First-principles data

Y4SnC2Bi (P-6m2) / DFT-r2SCAN / E_above_hull: 95 meV atom⁻¹ / cohesion energy: 5.36 eV/atom / DOS at E_F: 0.38 per eV per atom / band value of the electronic specific heat coefficient: 7.12 mJ/(mol K²) / density: 6.48 g cm⁻³ / SOC-corrected formation energy: -0.697 eV/atom
PaRh3H (Pm-3m) / DFT-r2SCAN / E_above_hull: 0.0 meV atom⁻¹ / cohesion energy: 5.76 eV/atom / DOS at E_F: 0.70 per eV per atom / band value of the electronic specific heat coefficient: 8.25 mJ/(mol K²) / density: 13.31 g cm⁻³ / SOC-corrected formation energy: -0.780 eV/atom
BaRhSiN (P4/nmm) / DFT-r2SCAN / E_above_hull: 0.0 meV atom⁻¹ / cohesion energy: 5.34 eV/atom / DOS at E_F: 0.08 per eV per atom / band value of the electronic specific heat coefficient: 0.80 mJ/(mol K²) / density: 6.36 g cm⁻³
AgInS2 (R-3m), temperature: 300 / PET-MAD, anharmonic (SCPH), at 300 K, on a structure that the potential relaxed and DFT didn't / V(300 K) from SCPH with an ML potential: 20.30 Å³/atom / vibrational entropy at 300 K by SCPH in a learned potential: 151.6 J/(mol K); vs observed: volume 19.76 Å³/atom (diffraction)
Ca8NiPd2 (Cm) / DFT-r2SCAN / E_above_hull: 99 meV atom⁻¹ / cohesion energy: 2.92 eV/atom / DOS at E_F: 0.48 per eV per atom / band value of the electronic specific heat coefficient: 12.4 mJ/(mol K²) / density: 2.91 g cm⁻³
LaPtGa (Pnma) / DFT-r2SCAN / constant-volume heat capacity at 50 K: 38.1 J/(mol K) / constant-volume heat capacity at 100 K: 60.6 J/(mol K) / constant-volume heat capacity at 200 K: 70.8 J/(mol K) / constant-volume heat capacity at 298 K: 72.9 J/(mol K) / constant-volume heat capacity at 600 K: 74.4 J/(mol K) / constant-volume heat capacity at 1000 K: 74.7 J/(mol K)
CdIn2GeO6 (R-3) / DFT-r2SCAN / lowest zone-center optical phonon frequency (negative if imaginary): 95.86 cm^-1 / α_V/3 (300 K): 4.547 10⁻⁶/K / overall Grueneisen parameter (T = 300 K): 0.762 / isobaric heat capacity at room temperature: 195.7 J/(mol K) / entropy at 298.15 K: 205.9 J/(mol K)
BiSc8S4 (I4/m) / DFT-r2SCAN / E_above_hull: 117 meV atom⁻¹ / cohesion energy: 4.90 eV/atom / DOS at E_F: 0.49 per eV per atom / band value of the electronic specific heat coefficient: 14.9 mJ/(mol K²) / density: 4.27 g cm⁻³ / SOC-corrected formation energy: -1.336 eV/atom
KAl(CO3)2 (R-3) / DFT-r2SCAN / constant-volume heat capacity at 50 K: 20 J/(mol K) / constant-volume heat capacity at 100 K: 60 J/(mol K) / constant-volume heat capacity at 200 K: 115 J/(mol K) / constant-volume heat capacity at 298 K: 149 J/(mol K) / constant-volume heat capacity at 600 K: 203 J/(mol K) / constant-volume heat capacity at 1000 K: 229 J/(mol K)
HgV4O10 (C2/m) / r2SCAN+U / E_above_hull: 3 meV atom⁻¹ / DOS at E_F: 0.08 per eV per atom / band value of the electronic specific heat coefficient: 2.7 mJ/(mol K²) / density: 4.79 g cm⁻³ / SOC-corrected formation energy: -2.150 eV/atom
CuGaGe (F-43m) / DFT-r2SCAN / lowest zone-center optical phonon frequency (negative if imaginary): 143.8 cm^-1 / α_V/3 (300 K): 16.89 10⁻⁶/K / overall Grueneisen parameter (T = 300 K): 1.958 / isobaric heat capacity at room temperature: 74.40 J/(mol K) / entropy at 298.15 K: 111.84 J/(mol K)
Ti2ZrNi (P4/mmm) / PBEsol+DMFT / electronic heat capacity coefficient: 10.276 mJ/(mol K²)
TaRuRh2 (P4/mmm) / PBEsol+DMFT / electronic heat capacity coefficient: 8.768 mJ/(mol K²)
MgTa4Pt5 (P4/mmm) / DFT-r2SCAN / E_above_hull: 5 meV atom⁻¹ / cohesion energy: 6.92 eV/atom / DOS at E_F: 0.39 per eV per atom / band value of the electronic specific heat coefficient: 9.1 mJ/(mol K²) / density: 17.89 g cm⁻³ / SOC-corrected formation energy: -0.720 eV/atom
AgAl5Se8 (P-42m) / r2SCAN+rVV10 / 50 K vibrational entropy: 63 J/(mol K) / 100 K vibrational entropy: 167 J/(mol K) / 200 K vibrational entropy: 336 J/(mol K) / 298 K vibrational entropy: 456 J/(mol K) / 600 K vibrational entropy: 687 J/(mol K) / 1000 K vibrational entropy: 862 J/(mol K)
Ca3Cu4Sn7 (C2/m) / DFT-r2SCAN / E_above_hull: 57 meV atom⁻¹ / cohesion energy: 3.49 eV/atom / DOS at E_F: 0.28 per eV per atom / band value of the electronic specific heat coefficient: 9.4 mJ/(mol K²) / density: 6.39 g cm⁻³ / SOC-corrected formation energy: -0.301 eV/atom